r²SCAN predicts that LaAsO3 [P21/m] (at 300 K) has a κ_L,a of 2.6 W/m-K, a LTC along the b-axis of 2.1 W/m-K and a lattice thermal conductivity along the c axis of 1.9 W/m-K.

r2SCAN+U predicts that Fr2TlVF6 [R-3m] has a calculated smallest direct gap of 1.91 eV and a calculated band-gap energy (incl. SOC) of 1.86 eV.

HSE06 gives La2Ta2O7Cl2 [No. 12] a calculated smallest direct gap of 4.27 eV.

r²SCAN gives ZrNbO4F [No. 17] a max. EO coefficient r_ij of 4.00 pm/V, a maximum n³r of 34.7 pm/V and a largest electro-optic n³r normalised to the permittivity along the field of 1.21 pm/V.

MACE-MPA-0 (machine-learned potential) predicts that the (110) surface plane of Hf5Co4Zn [No. 123] (8.9 Å thick) has a specific surface energy of 1.6 J/m^2.

r2SCAN+rVV10 predicts that LiSrTeBr [No. 166] has an energy above hull (E_hull) of 50 meV per atom, a cohesive energy of 3.73 eV per atom, a calculated density of 4.04 g cm⁻³ and a formation enthalpy with spin-orbit coupling of -1.832 eV per atom.

r²SCAN gives Ca3ZnIn12 [P4/mmm] an atomic volume of 25 Å³/atom.

HSE06 gives Nb_{Hf}–C_{O} in monoclinic HfO2 (remark: C_O–Nb_Hf(+5) may not be converged) a charge-state transition level (5+/4+) referenced to the VBM of 2.16 eV and a charge-state transition level (5+/4+) under the CBM of 3.53 eV.

r²SCAN predicts that SrHgS2 [Pnma] has a calculated density of 5.58 g cm⁻³, an energy above the lowest-energy combination of other phases of 41 meV per atom and a cohesive energy of 3.37 eV per atom.

r2SCAN+U gives NaMn3O8 [No. 12] a net spin moment of 0.5 μB/atom.

PBEsol predicts that CsSrH2F [No. 123] has a lowest optical-branch frequency at the BZ center (negative for an imaginary mode) of 34.22 1/cm, a one-third of the trace of the high-frequency dielectric tensor of 3.038, a n_∞ (orientational average) of 1.743 and a birefringence (n_e − n_o) of -0.016.

r²SCAN gives Cu4Ag3 [No. 12] a bare Drude plasma energy of 8.27 eV, a smallest principal Drude plasma energy ħω_p of 8.14 eV, a localised surface plasmon Q factor (−ε_1/ε_2) for 633 nm light of 2.4, a solar absorptivity of the opaque material of 17 %, a visible light transmission (VLT) through a 10 nm film of 46 % and a width of the hyperbolic region of 0.00 eV.

r2SCAN+rVV10 gives Cmcm ZrSi (001) on P6_3/mmc Ti (0001), coincidence cell 2 an ideal work of separation (W_sep) of 3.74 J/m^2, a minimum distance across the interface d_min of 2.59 Å and a V_CPD of -0.975 eV.

r²SCAN predicts that Ca6Mg5Al [Immm] has a reflectance at 450 nm of 58 %, a reflectance at 550 nm of 61 %, a reflectance at 633 nm of 58 % and a reflectance at 650 nm of 58 %.

r²SCAN gives Mg5RhAu6 [No. 71] a reflectance at 450 nm of 71 %, a reflectance at 550 nm of 70 %, a reflectance at 633 nm of 70 % and a reflectance at 650 nm of 71 %.

r2SCAN+rVV10 gives Fm-3m Pt (111) on P4_2/mnm Bi2MgO6 (101), coincidence cell 2 (remark: this method failed a lab check: work of separation) an ideal work of separation (W_sep) of 2.57 J/m^2.

r²SCAN gives antifluorite Li2Te [Fm-3m] (-1.5% biaxial strain in the (001) plane, other dimensions held) a lowest optical-branch frequency at the BZ center (negative for an imaginary mode) of 264.8 1/cm, a one-third of the trace of the high-frequency dielectric tensor of 4.600, a n_∞ (orientational average) of 2.145 and a birefringence (n_e − n_o) of 0.007.

r²SCAN predicts that HfNiSi [Pnma] has an atomic volume of 14 Å³/atom.

r²SCAN predicts that BaSr2CaPt [No. 123] has an atomic volume of 43 Å³/atom.

r²SCAN gives CdGeO3 perovskite an atomic volume of 10 Å³/atom. In the lab, CdGeO3 (C2/c) shows a volume of 12.98 Å³/atom (diffraction).

r2SCAN+rVV10 predicts that Bi2Se3 [C2/m] has an effective mass of electrons at an angle of 6° to the crystallographic a axis of 0.13 m0, a m_e*[010] of 0.20 m0 and an electron effective mass m_e* at 6° from the (001) normal of 0.70 m0. As measured, Bi2Se3 (rhombohedral tetradymite, R-3m) has an electron mass of 0.12 m_e (single crystal, in the basal plane, Shubnikov-de Haas oscillations).

r2SCAN+rVV10 predicts that Mg2TiN2 [No. 164] has a shear elastic modulus of 73 GPa and an E-modulus of 185 GPa.

r²SCAN predicts that MgCo2Al3 [No. 123] has a local magnetic moment on Co of 0.80 Bohr magnetons.

BEEF-vdW gives rocksalt EuS a B_0 of 46 GPa. When it is measured, the bulk modulus is 61.5 GPa (NaCl-type (B1), X-ray diffraction under pressure).